Simulation summary

Calculations on Al$_{4}$Co$_{3}$Fe in P4/mmm, #123 with r2SCAN yield a nearest neighbours (Co–Al) of 2.45 Å and a nearest neighbours (Fe–Al) of 2.55 Å.
Calculations on α-B2O3 in P3121 (at 300 K) with r2SCAN yield a frequency below which heat is carried in 100 nm grains (50%) of 140 cm-1 and a frequency below which heat is carried in 100 nm grains (90%) of 563 cm-1.
With r2SCAN, we obtain for Mo$_{5}$SiTa$_{6}$ in Immm, #71 a states at Fermi level with spin-orbit coupling of 0.50 per eV per atom.
Calculations on anatase-type NOTa (ε$_{biax}$ = -4.5% in the (001) plane) with LC-ωPBE yield a theoretical smallest direct gap of 8.655 eV, an energy relative to the unstrained cell of 60.34 meV/atom and a mean in-plane stress, positive in tension of -15.48 GPa. In the lab, unstrained NOTa (C2/m) shows a smallest direct gap of 2.59 eV (powder, optical).
Calculations on Ag$_{2}$Ca$_{5}$Pt$_{2}$ in Cmce, #64 with r2SCAN yield a field gradient Vzz (Ag) of -1.03 ×10²¹ V/m².
Calculations on Mn$_{4}$NiPd$_{5}$ in C2/m, #12 with r2SCAN yield a net moment of 0.00 μB per atom.
With r2SCAN, we obtain for B$_{4}$TbW in Pbam, #55 (T/K = 300) a lattice thermal conductivity (a) of 39 W/(m K), a lattice thermal conductivity (b) of 34 W/(m K) and a lattice thermal conductivity (c) of 48 W/(m K).
With r2SCAN, we obtain for AgO$_{2}$Ra in P4/mmm, #123 a wavelength (dip in reflectance) of 490 nm and a reflectance (dip in reflectance) of 9 %.
With r2SCAN+U, we obtain for CeO$_{9}$Rb$_{3}$U$_{2}$ in P3m1, #156 a magnetisation of 0.047 T.
With N12, we obtain for AlAuO$_{2}$ in I-42d, #122 (at the lattice parameters of AgAlO$_{2}$) a density of states within about 0.2 eV of the Fermi level of 0.409 states/eV per atom.
Calculations on YInO3 in P63cm (temperature: 300, mass of: In, mass: 27.0) with Boltzmann equation in r2SCAN, with In's mass set to 27 yield a share of the lattice thermal conductivity that is tunnelling between modes at 300 K by the Boltzmann equation in r2SCAN, with one element's mass changed of 6.30 %, a share of the heat-carrying phonons' scattering that is by four-phonon collisions at 300 K by the Boltzmann equation in r2SCAN, with one element's mass changed of 3.0 %, a free path beyond which half of the heat is carried at 300 K by the Boltzmann equation in r2SCAN, with one element's mass changed of 70.6 nm, a lattice thermal conductivity along a at 300 K by the Boltzmann equation in r2SCAN, with one element's mass changed of 11.41 W/(m K), a lattice thermal conductivity along b at 300 K by the Boltzmann equation in r2SCAN, with one element's mass changed of 11.41 W/(m K) and a lattice thermal conductivity along c at 300 K by the Boltzmann equation in r2SCAN, with one element's mass changed of 11.89 W/(m K).
With PBEsol, we obtain for neutral Ca on the Cr site (Ca$_\text{Cr}$) in CaCrO$_{7}$P$_{2}$ in P-1, #2 (supercell of 44 atoms) (remark: not the ground state) a theoretical widest gap near the Fermi level of 1.198 eV and a theoretical gap between filled and empty levels of 1.198 eV.
Calculations on MgMn3O7 in R-3 (at 300 K) with r2SCAN+U yield a lattice thermal conductivity of 36 W/(m K), an isotopically pure lattice thermal conductivity of 36 W/(m K), a lattice thermal conductivity in 100 nm grains of 15 W/(m K), a lattice thermal diffusivity of 13 mm²/s, an isochoric heat capacity of 2.64 MJ/(m³ K) and a heat capacity weighted anharmonic linewidth percent of frequency of 0.61.
With PBEsol, we obtain for Co$_{2}$GaSm$_{2}$ in Immm, #71 an energy to lift an f electron into the empty bands, in the Hubbard-I limit of 4.7 eV.
Calculations on magnetite (Fe3O4) in Fd-3m with HSE06 (remark: doubtful: the run may have ended in a false, metastable or unconverged electronic or spin state) yield a largest spin moment on one atom of 4.016 μB. Measurements on it find an ordered moment of 3.82 μB (for Fe, A site, polarized neutron diffraction).
Calculations on Br$_{4}$H$_{2}$IIn in P1, #1 with PBEsol+D3(BJ) yield a volume of 26.2 Å³ per atom.